First-principles data

| Formula | Space group | Case | Functional | Remark | Result | experimental value |
|---|---|---|---|---|---|---|
| ordered ZnGa1.5Al0.5 | Cmmm | - | r2SCAN | - | magnitude of the Al quadrupole coupling constant 7.56 MHz; highest ν_NQR(Al) 2.27 MHz | - |
| TiSeHBr | R3m | - | r2SCAN+D3(BJ) | - | harmonic average of the effective mass of holes over crystal directions 0.952 m₀; arithmetic mean of the Voigt and Reuss shear moduli 26.65 GPa; isotropic Young's modulus in the Voigt–Reuss–Hill (VRH) scheme 66.93 GPa; elastic stiffness coefficient c11 163.1 GPa; elastic stiffness coefficient c12 49.04 GPa | - |
| ordered AuIn1.5Ga0.5 | P-4m2 | - | r2SCAN | - | electronic DOS at the Fermi energy 0.30 per eV per atom | - |
| HfScN2 | R-3m | - | phonons alone in PBEsol, at 300 K, with spin-orbit coupling | - | electron-phonon resistivity at room temperature (SOC included) 10.13 micro-ohm cm; electron mean free path λ at room temperature (with SOC) 10.5 nm | - |
| Ti3O3N2 | Cmcm | Al substituting for Ti (Al_Ti), Wyckoff position 4c at (0, 0.2, 0.25), chemical potentials set by the host's decomposition phases | r2SCAN with HSE06 band edges | further charges may be stable | charge-state 0 formation energy (EF at the VB maximum) 2.59 eV; charge-state -1 formation energy (EF at the VB maximum) 2.68 eV | - |
| Fm-3m Pt(110) on P63/mcm Hf5Ge3(0001), fit 2 | - | - | r2SCAN+rVV10 | - | interface separation energy 6.61 J/m²; shortest interatomic distance across the interface 2.41 Å; ΔΦ (film relative to the substrate) 2.17 eV | - |
| Ru2MnV5 | I4/mmm | - | r2SCAN | - | electric field gradient Vzz at Mn 2.35 ×10²¹ V/m²; EFG asymmetry (Mn) 0.00; magnitude of the Mn quadrupole coupling constant 18.8 MHz; highest ν_NQR(Mn) 5.63 MHz; electric field gradient Vzz at Ru -1.27 ×10²¹ V/m²; EFG asymmetry (Ru) 0.00 | - |
| MgYTlCl6 | P-31c | - | r2SCAN+rVV10 | - | thallium 6s occupation number per atom 2.0; barycentre of the filled part of the Tl 6s band referenced to the valence band edge Ev -2.67 eV; thallium 6p occupation number per atom 0.7; yttrium 4d occupation number per atom 1.6; chlorine 3p occupation number per atom 5.5; barycentre of the filled part of the Cl 3p band referenced to the valence band edge Ev -2.01 eV | - |
| aluminum antimonide | P4_2/mnm | T = 600 K | r2SCAN+rVV10 | - | phononic part of the thermal conductivity for heat flow along the crystallographic a axis 6.2 W m⁻¹ K⁻¹; b-axis lattice thermal conductivity 6.2 W m⁻¹ K⁻¹; lattice thermal conductivity κl in the c direction 9.3 W m⁻¹ K⁻¹ | - |
| film of a-Si3N4 on gallium nitride | - | - | r2SCAN with hybrid band edges | a learned potential made the glass | hole barrier height -0.0870 eV | the interface of GaN with Si3N4: valence band offset = 0.6 eV (Si3N4's edge is the higher, MBE film, in situ XPS) |
| NiYP2 | I-4m2 | - | r2SCAN | - | elastic shear modulus 86 GPa; Young modulus 211 GPa | - |
| W2GaP | P4mm | - | PET-OMAD-S (machine-learned potential) | - | lowest ω_opt(Γ) (< 0 if imaginary) 134.2 cm^-1 | - |
| cinnabar (HgS) | P3221 | - | r2SCAN+D3(BJ) | without LO-TO splitting | highest-frequency Γ mode without LO–TO splitting 341 cm^-1 | highest zone-centre phonon = 342 cm⁻¹ (Raman and infrared spectroscopy) |
| CuC3NH4I | P-1 | - | r2SCAN+rVV10 with HSE06 band edges | - | p-type pinning level above the valence band edge -0.10 eV; n-type Fermi-level limit below the conduction band edge 0.42 eV | - |
| Ru2CaB2 | C2/c | - | r2SCAN | - | mean interband ε″ (800–2500 nm) 28 | - |
| Mo3Zn2O8 | P6_3mc | - | HSE06 | - | calculated energy gap 3.00 eV | band gap = 1.75 eV (polar hexagonal A2Mo3O8 (kamiokite type), single crystal, optical transmittance) |
| SrGe2P2 | P42mc | - | r2SCAN | - | conduction-band density-of-states effective mass 1.7 m₀; conduction-band effective DOS at room temperature 5.4e+19 per cm³; energy separation to the next conduction band 0.17 eV; hole effective mass 0.36 m₀; DOS effective mass m*_DOS (holes) 0.34 m₀; Nv at room temperature 5e+18 per cm³ | - |
| IrMo2Si3 | P4/mmm | +3% (110) biaxial strain, out-of-plane dimension fixed | LDA (VWN) | - | calculated energy gap 0.00 eV | - |
| AlInSr | Ima2 | - | r2SCAN | - | plasma frequency 2.58 eV; rms band velocity at the Fermi level 5.75 ×10⁵ m/s; interconnect figure of merit ρλ 46.1 ×10⁻¹⁶ Ω m²; ωp,min 2.14 eV; ħω_p (max) 3.10 eV; resistivity × MFP along the best axis 33.1 ×10⁻¹⁶ Ω m² | - |
| La5O2NS4 | C2/m | - | GW (G0W0@r2SCAN) | - | calculated energy gap 2.41 eV | - |
| Sr2Cu2O5 | Pbam | - | r2SCAN with spin–orbit coupling | The undoped crystal's own electrons and holes change the coefficient by 10 μV/K or more up to 10²¹ per cm³ at 300 K, up to 10²¹ at 600 K and up to 10²¹ at 900 K, and the second set's often at heavier doping and lower temperature too. Those values, of which some even have their sign reversed, hang on the overlap, and on giving electrons and holes the same relaxation time. r2SCAN can close a real gap | intrinsic electrical conductivity in the c direction divided by the relaxation time at room temperature 93 ×10¹⁸ per Ω m s; intrinsic electrical conductivity in the c direction divided by the relaxation time at 600 K 120 ×10¹⁸ per Ω m s; intrinsic electrical conductivity in the c direction divided by the relaxation time at 900 K 140 ×10¹⁸ per Ω m s | - |
| PbS3 | P2_1/m | at 1.5 GPa | rev-vdW-DF2 | - | mean atomic volume 23.6 Å³/atom | - |
| BiScO3/PbZr0.25Sn0.75O3 on KTaO3(001) | - | - | a dielectric-dependent hybrid with spin–orbit coupling | this method failed a lab check: barrier for electrons | conduction band step from the first layer to the second layer -0.550 eV | - |
| LiZn(CO3)(OH) | Pmn2_1 | H vacancy (V_H), growth conditions most conducive to defect formation | r2SCAN with HSE06 band edges | - | charge-state 0 formation energy (EF at the VB maximum) 2.00 eV; charge-state -1 formation energy (EF at the VB maximum) 4.30 eV | - |